First-principles data

Q: What does AM05 give for CsMgBiBr₆ (P312) (remark: doubtful: it relaxed to a cell whose proportions differ from the given one's by over 8%)?
A: The volume is 38.3 A^3/atom.

Q: What does PET-OMAD-S (machine-learned potential) give for Au₅Ag (Cmmm)?
A: The volume is 16.9 A^3/atom.

Experiment gives CsClO4 (F-43m) a volume of 21.01 Å³/atom (diffraction).
Task: estimate the DFT (r2SCAN) result for cesium perchlorate (CsClO₄) (P4/nmm).
Answer: volume 18.5 A^3/atom

Task: estimate the DFT (r2SCAN) result for NbNiRhCu (I4̄m2).
Answer: volume 13.3 A^3/atom

When unstrained TiIr3 (Pm-3m) is measured, the volume is 14.21 Å³/atom (diffraction).
Q: What does hybrid DFT (HSE06) give for Cu3Au-type TiIr₃ (under biaxial strain of +2% in the (111) plane)?
A: The volume is 14.5 A^3/atom.

Q: What does r²SCAN+rVV10 give for Th₄Co₃Sb₈ (P4̄m2)?
A: The volume is 24.5 A^3/atom.

Q: What does DFT (r2SCAN) give for Mg6IrPt5 (P2/m)?
A: The volume is 15.3 A^3/atom.

Q: What does DFT (LDA) give for Sc₂InSe (P6₃/mmc)?
A: The volume is 21.0 A^3/atom.

In the lab, CrN (Fm-3m) shows a volume of 8.92 Å³/atom (diffraction).
Q: What does DFT (r2SCAN) give for CrN (P63mc)?
A: The volume is 8.1 A^3/atom.

Task: estimate the optB86b-vdW result for CsCuScTe3 (Cmcm).
Answer: volume 31.7 A^3/atom

Q: What does DFT (r2SCAN) give for Sr₃La₄O₉ (R32)?
A: The volume is 18.6 A^3/atom.

Q: What does DFT (r2SCAN) give for PaAgSbN (P4/nmm)?
A: The volume is 19.6 A^3/atom.

Q: What does r²SCAN+D3(BJ) give for ZrSnPtSe6 (P3m1) (+2% biaxial strain in the (0001) plane)?
A: The volume is 24.8 A^3/atom.

Task: estimate the DFT (r2SCAN) result for GaSi3 (P-3).
Answer: volume 20.5 A^3/atom

Q: What does rVV10 give for Ba₃ThSe₇ (Imm2)?
A: The volume is 32.5 A^3/atom.

Experimentally, NbC (Fm-3m) has a volume of 11.16 Å³/atom (diffraction).
Q: What does PET-OMat-S (machine-learned potential) give for niobium(IV) carbide (NbC) (P6̄m2)?
A: The volume is 11.8 A^3/atom.